Task: estimate the r²SCAN+rVV10 shifted to the HSE06 gap result for K₄ScPu₃Te₈ [R3̄m, #166].
Answer: n(E ⊥ c) at 589 nm 3.07 and n (E ∥ c, λ = 589 nm) 2.47

Task: estimate the r²SCAN shifted to the HSE06 gap result for Cs2AuF4 [P4/mmm].
Answer: n(E ⊥ c) at 589 nm 1.58 and n (E ∥ c, λ = 589 nm) 1.53

Q: What does r²SCAN+rVV10 shifted to the HSE06 gap give for CsK₂Au₃As₂ [R3̄m, #166]?
A: The n(E ⊥ c) at 589 nm is 4.10 and the n (E ∥ c, λ = 589 nm) is 3.39.

Task: estimate the r²SCAN+U shifted to the HSE06 gap result for ZnNiMnO₄ [P4₁22, #91].
Answer: n(E ⊥ c) at 589 nm 2.46 and n (E ∥ c, λ = 589 nm) 2.41

Task: estimate the r²SCAN+rVV10 shifted to the HSE06 gap result for AlSiS₃ [P3̄1m, #162].
Answer: n(E ⊥ c) at 589 nm 2.68 and n (E ∥ c, λ = 589 nm) 2.32

Task: estimate the r²SCAN shifted to the HSE06 gap result for Li3Ta7O19 [P63/m].
Answer: n(E ⊥ c) at 589 nm 2.17 and n (E ∥ c, λ = 589 nm) 2.23

Task: estimate the r²SCAN shifted to the HSE06 gap result for La₆AmO₁₂ [R3̄, #148].
Answer: n(E ⊥ c) at 589 nm 2.31 and n (E ∥ c, λ = 589 nm) 2.18

Task: estimate the r²SCAN+rVV10 shifted to the HSE06 gap result for In3(BF4)F2 [Cmcm].
Answer: refractive index for 589 nm light polarised parallel to the a-axis 2.14, refractive index for 589 nm light polarised parallel to the b-axis 1.87 and n (E ∥ c, λ = 589 nm) 2.32

Task: estimate the r²SCAN+rVV10 shifted to the HSE06 gap result for C₁₈H₁₆CdN₁₄O₂ [P1̄, #2].
Answer: refractive index at 589 nm in a direction 35° from the a axis 1.56, refractive index at 589 nm in a direction 41° from the b axis 1.92 and refractive index at 589 nm in a direction 49° from the b axis 2.21

Task: estimate the r²SCAN+rVV10 shifted to the HSE06 gap result for C12H11NO6 [P-1].
Answer: refractive index at 589 nm in a direction 36° from the b axis 1.56, RI at 589 nm (53° from the c axis) 1.90 and RI at 589 nm (41° from the c axis) 2.34

Task: estimate the r²SCAN shifted to the HSE06 gap result for orthorhombic CuTa2O6 [Pmmm].
Answer: refractive index for 589 nm light polarised parallel to the a-axis 2.24, refractive index for 589 nm light polarised parallel to the b-axis 2.24 and n (E ∥ c, λ = 589 nm) 2.12

Task: estimate the r²SCAN+rVV10 shifted to the HSE06 gap result for C₁₆H₂₂ORu [P1̄, #2].
Answer: refractive index at 589 nm in a direction 52° from the a axis 1.80, refractive index at 589 nm in a direction 35° from the b axis 1.89 and RI at 589 nm (43° from the c axis) 1.92

Q: What does r²SCAN shifted to the HSE06 gap give for Ag₂ScInS₄ [I4̄, #82]?
A: The n(E ⊥ c) at 589 nm is 2.57 and the n (E ∥ c, λ = 589 nm) is 2.58.

Task: estimate the r²SCAN+rVV10 shifted to the HSE06 gap result for 3R-tungsten disulfide [R3m, #160].
Answer: n(E ⊥ c) at 589 nm 4.24 and n (E ∥ c, λ = 589 nm) 2.98
Experiment gives WS2 (P63/mmc) a refractive index of 3.75 (at 1550 nm, in the basal plane, spectroscopic ellipsometry). Experiment gives WS2 (layered, uniaxial, P63/mmc) a refractive index of 2.44 (at 1550 nm, along c, spectroscopic ellipsometry).

Task: estimate the r²SCAN shifted to the HSE06 gap result for GeO₂ (germanium dioxide) [R32, #155].
Answer: n(E ⊥ c) at 589 nm 1.53 and n (E ∥ c, λ = 589 nm) 1.52
In experiments on GeO2 (P3121), the refractive index is 1.735 (at 589 nm, along c, polarizing microscope). In experiments on GeO2 (α-quartz type, P3121), the refractive index is 1.695 (in the basal plane).

Q: What does r²SCAN shifted to the HSE06 gap give for BiMgTaO₅ [P2₁/c, #14]?
A: The index of refraction for 589 nm light polarized perpendicular to the bc-plane is 2.00, the n (E ∥ c, λ = 589 nm) is 2.01 and the refractive index for 589 nm light polarised parallel to the b-axis is 2.04.

Task: estimate the r²SCAN+rVV10 shifted to the HSE06 gap result for MoOF₄ (molybdenum oxytetrafluoride) [P2₁/c, #14].
Answer: refractive index for 589 nm light polarised parallel to the b-axis 1.73, refractive index at 589 nm in a direction 5° from the a axis 1.74 and refractive index at 589 nm nearly normal to the ab plane 1.79

Q: What does r²SCAN+rVV10 shifted to the HSE06 gap give for KSb₂ [C2/m, #12]?
A: The RI at 589 nm (22° from the c axis) is 3.20, the refractive index at 589 nm in a direction 17° from the a axis is 4.76 and the refractive index for 589 nm light polarised parallel to the b-axis is 5.01.

Task: estimate the r²SCAN+rVV10 shifted to the HSE06 gap result for ZnBeTe₂ [P4̄m2, #115].
Answer: n(E ⊥ c) at 589 nm 2.87 and n (E ∥ c, λ = 589 nm) 2.89

Task: estimate the r²SCAN+rVV10 shifted to the HSE06 gap result for In₂GaAs₃ [I4̄m2, #119].
Answer: n(E ⊥ c) at 589 nm 3.91 and n (E ∥ c, λ = 589 nm) 3.92

Q: What does r²SCAN shifted to the HSE06 gap give for Ba4Bi3SbO12 [C2/m]?
A: The refractive index at 589 nm in a direction 8° from the a axis is 2.81, the refractive index for 589 nm light polarised parallel to the b-axis is 2.97 and the refractive index at 589 nm nearly normal to the ab plane is 3.03.

Q: What does r²SCAN+rVV10 shifted to the HSE06 gap give for Na₃Pb₂PaTe₆ [C2/m, #12]?
A: The refractive index at 589 nm normal to the ab plane is 3.09, the refractive index for 589 nm light polarised parallel to the b-axis is 3.76 and the refractive index for 589 nm light polarised parallel to the a-axis is 3.77.

Q: What does r²SCAN+rVV10 shifted to the HSE06 gap give for C₂₂H₂₈Cl₆O₂Sn₂ [P1̄, #2]?
A: The RI at 589 nm (42° from the c axis) is 1.71, the refractive index at 589 nm in a direction 48° from the a axis is 1.83 and the refractive index at 589 nm in a direction 31° from the b axis is 1.95.

Q: What does r²SCAN shifted to the HSE06 gap+SOC give for PbAl(OH)₂F₃ [P1̄, #2]?
A: The refractive index at 589 nm in a direction 7° from the a axis is 1.72, the RI at 589 nm (5° from the c axis) is 1.74 and the principal refractive index at 589 nm approximately along b* is 1.75.

Q: What does r²SCAN+U shifted to the HSE06 gap give for NaScVCl6 [P-31c]?
A: The n(E ⊥ c) at 589 nm is 1.83 and the n (E ∥ c, λ = 589 nm) is 1.78.

Task: estimate the r²SCAN+U shifted to the HSE06 gap result for NaTiP₂O₇ (sodium titanium pyrophosphate) [P2₁/c, #14].
Answer: refractive index at 589 nm in a direction 3° from the a axis 1.66, refractive index for 589 nm light polarised parallel to the b-axis 1.69 and refractive index at 589 nm nearly normal to the ab plane 1.69

Task: estimate the r²SCAN shifted to the HSE06 gap result for CdZnS₂ [Pmc2₁, #26].
Answer: refractive index for 589 nm light polarised parallel to the a-axis 2.39, refractive index for 589 nm light polarised parallel to the b-axis 2.41 and n (E ∥ c, λ = 589 nm) 2.42

Task: estimate the r²SCAN+rVV10 shifted to the HSE06 gap result for Ga₂Br₂Cl [P1̄, #2].
Answer: refractive index at 589 nm in a direction 24° from the b axis 2.16, refractive index at 589 nm in a direction 33° from the a axis 2.31 and refractive index at 589 nm nearly normal to the ab plane 2.71

Q: What does r²SCAN shifted to the HSE06 gap give for TlSc2F7 [Cmmm]?
A: The refractive index for 589 nm light polarised parallel to the a-axis is 1.66, the refractive index for 589 nm light polarised parallel to the b-axis is 1.65 and the n (E ∥ c, λ = 589 nm) is 1.64.

Q: What does r²SCAN+rVV10 shifted to the HSE06 gap give for Rb₂AcUTe₄ [P2/m, #10]?
A: The refractive index for 589 nm light polarised parallel to the b-axis is 2.21, the refractive index at 589 nm nearly normal to the ab plane is 2.31 and the refractive index at 589 nm in a direction 3° from the a axis is 2.36.

Q: What does r²SCAN+rVV10 shifted to the HSE06 gap give for MgTc2O8 [P-3m1]?
A: The n(E ⊥ c) at 589 nm is 2.06 and the n (E ∥ c, λ = 589 nm) is 2.10.

Task: estimate the r²SCAN shifted to the HSE06 gap result for Ba₂La₂Ge₄O₁₃ [C2/c, #15].
Answer: index of refraction for 589 nm light polarized perpendicular to the bc-plane 1.82, n (E ∥ c, λ = 589 nm) 1.83 and refractive index for 589 nm light polarised parallel to the b-axis 1.85